First-principles data

When In2Al5P7 (R3m) is calculated with r²SCAN, the CBM effective mass is 0.35 mₑ.

When the F(O) defect in corundum-type In₂O₃ (defect formation energy minimized over growth conditions) is calculated with r²SCAN with HSE06 band edges (remark: Its formation energy is below zero at every Fermi level, so either the crystal takes up this defect in bulk, or a competing phase that would limit it isn't listed), the defect formation enthalpy with the Fermi energy at midgap is -1.50 eV.

We ran r²SCAN on Ag2SbPS4 (Cm) and found that its electron effective mass along the b axis is 0.77 mₑ, its electron effective mass at 11° from the a axis is 1.6 mₑ and its electron effective mass in a direction tilted 11 degrees from the perpendicular to the ab plane is 3.8 mₑ.

When SrSnS2 (P21/c) (at 300 K) is calculated with r²SCAN+rVV10, the median mean free path (MFP) of heat-conducting phonons is 17 nm, the median group speed of heat-conducting phonon modes is 1.7 km s⁻¹ and the median heat-carrier lifetime is 10 ps.

When CePt5 (P6/mmm) is calculated with r²SCAN, the L* value is 85, the colour parameter a* is -2, the CIE 1976 b* coordinate is 4 and the chroma (C*_ab) is 4.

When Hf2TeSe (Pc) is calculated with LDA, the calculated band gap is 0.00 eV.

When VGa (P2₁/m) is calculated with HSE, the calculated band gap is 0.00 eV. Experimentally, VGa (phase not stated) has a band gap of 0 eV (a metal, no gap).

When CaZnO2 (P3121) is calculated with r²SCAN, the electron effective mass for density of states calculations is 0.40 mₑ, the effective density of states in the conduction band at 300 K is 6.4e+18 cm⁻³, the energy separation between the two lowest conduction bands is 2.92 eV, the valence-band hole effective mass is 6.0 mₑ, the valence-band density-of-states effective mass is 9.5 mₑ and the valence band effective density of states N_v at 300 K is 7.3e+20 cm⁻³.

When TlNiPu₂S₄ (Cmcm) is calculated with r²SCAN, the E_f is -1.50 eV atom⁻¹.

We ran MACE-MPA-0 (machine-learned potential) on BaSrCa2Bi2O (I4mm) and found that its lowest zone-centre optic mode frequency (negative when imaginary) is 50.71 cm⁻¹.

When Ca₆IrPt (P-31c) is calculated with r²SCAN, the unscreened plasma frequency is 2.25 eV, the square root of the mean-square Fermi velocity is 3.55 ×10⁵ m/s, the ρ_0 × λ is 36.3 ×10⁻¹⁶ Ω m², the lowest plasma frequency ω_p is 2.24 eV, the largest principal value of ω_p is 2.27 eV and the ρλ product along the best axis is 35.8 ×10⁻¹⁶ Ω m².

When K₂CmF₆ (Immm) is calculated with r²SCAN, the energy separation to the next valence band of the same spin is 0.20 eV and the absolute energy difference between the majority- and minority-spin VBMs is 0.87 eV.

We ran r²SCAN on dolomite CaMg(CO₃)₂ (R-3) and found that its E_f is -2.33 eV atom⁻¹. Measurements on CaMg(CO3)2 (R-3) find a formation enthalpy of -558.8 kcal/mol (298 K).

When OsAs₄ (P2₁/c) is calculated with r²SCAN+rVV10, the average volume per atom is 18.7 A^3/atom.

We ran r²SCAN+U on the (01-12) facet of Y₃VO₆ (R-3) (on: cation) and found that its E_ads(CO) on a metal or metalloid ion is -0.67 eV.

We ran r²SCAN with HSE06 band edges on the Ce(Na) defect in Na₃SbO₃ (I-43m) (defect formation energy minimized over growth conditions) and found that its formation energy at the VBM for charge state +3 is -1.48 eV, its formation energy at the VBM for charge state +2 is -1.20 eV, its formation energy at the VBM for charge state +1 is 0.88 eV, its formation energy at the VBM for charge state 0 is 3.23 eV, its formation energy at the VBM for charge state -1 is 6.25 eV and its formation energy at the VBM for charge state -2 is 10.16 eV.

We ran r²SCAN+rVV10 on CsTl(SeH)₂ (I4/m) and found that its calculated min. direct gap (incl. SOC) is 1.94 eV.

We ran r²SCAN+rVV10 on rhombohedral Sb(01-15) with a L21 Co₂FeAl(100) overlayer and found that its work of separation is 2.21 J/m2, its closest atomic contact across the interface is 2.45 angstrom and its contact potential difference is 0.04 eV.

We ran PBEsol with spin–orbit coupling on ZrTe3 (P21/m) and found that its λ is 0.36, its relative contribution of the three lowest phonon branches to λ is 23 %, its T_c is 0.00 K, its superconducting critical temperature T_c (anisotropic calculation) is 0.14 K, its renormalized Sommerfeld coefficient γ_0(1 + λ_ep) is 3.7 mJ/(K² mol of formula units) and its spin-summed density of states at the Fermi energy is 0.29 per eV per atom. Experiment gives ZrTe3 (P21/m) a superconducting temperature of 2 K (monoclinic).

We ran r²SCAN on RhPt₂Ge₃ (R-3c) and found that its ⟨V_Bader⟩(Rh) is 17.3 Å³, its ⟨V_Bader⟩(Pt) is 19.8 Å³ and its ⟨V_Bader⟩(Ge) is 14.4 Å³.

When Ir₃In (I4/mmm) is calculated with r²SCAN+rVV10, the electronic DOS in a window of about ±0.2 eV centered on the Fermi energy is 0.527 states/eV per atom and the Fermi-surface average of v_F is 2.904 10⁵ m/s.

When the (010) surface of Li2MnSiO4 (Pmn21) (ending in Li2O2 over MnSiO, from the bulk band edges) is calculated with r²SCAN+U, the surface ionization energy is 5.32 eV.

When ScTiAu2 (Pmma) is calculated with rMS-RPBEl, the magnetic moment per atom is 0.17 μ_B/atom.

We ran r²SCAN+rVV10 on BaCuInSe₃ (Cmcm) and found that its E_f is -1.13 eV atom⁻¹.

When melt-quenched amorphous Ge₂₉As₃₀Se₄₁ (at.%) is calculated with r²SCAN+rVV10 (remark: a learned potential made the glass), the mass density is 4.59 g/cm3.

We ran MACE-MPA-0 (machine-learned potential) on PtIr2Cu3 (P-6m2) (+2.25% biaxial strain in the (0001) plane) and found that its lowest zone-centre optic mode frequency (negative when imaginary) is 44.69 cm⁻¹.

When botallackite (Cu₂(OH)₃Cl) (temperature: 300 K) is calculated with r²SCAN+rVV10, the lattice heat conductivity is 4.7 W m-1 K-1, the isotopically pure lattice thermal conductivity is 4.8 W m-1 K-1, the lattice contribution to the thermal conductivity with 100 nm grains is 3.5 W m-1 K-1, the phonon thermal diffusivity is 1.9 mm²/s and the heat capacity at constant volume (C_v) is 2.43 MJ/(m³ K).

When rhombohedral Ba₂BiTaO₆ (pressure: 6 GPa) is calculated with rev-vdW-DF2, the calculated band gap is 2.44 eV. When Ba2BiTaO6 (R-3) is measured, the band gap is 3.2 eV (film, 40 nm, optical absorption).

We ran GGA-PBEsol on Pb4MgTeSe4 (I4/m) and found that its calculated direct band gap is 0.918 eV.

When V₂CTe₂ (P-3m1) is calculated with r²SCAN+rVV10, the reflectance at a wavelength of 450 nm is 48 %, the reflectance at a wavelength of 550 nm is 40 %, the reflectance at a wavelength of 633 nm is 52 % and the reflectance at a wavelength of 650 nm is 52 %.

We ran GGA-PBEsol on the (001) surface of Na2ThAg2Se4 (C2/m) (6.9 Å film) and found that its surface ionization energy is 3.74 eV.

We ran r²SCAN on Ni₈Si₂As (Immm) and found that its reflectance at a wavelength of 450 nm is 47 %, its reflectance at a wavelength of 550 nm is 56 %, its reflectance at a wavelength of 633 nm is 62 % and its reflectance at a wavelength of 650 nm is 64 %.